{"formula": "H8SN2O4 (Pnma, 60 atoms per cell, 298 K, diffraction)", "source": "experimental", "conventional cell volume": "496 Å³, or 8.27 Å³ per atom"}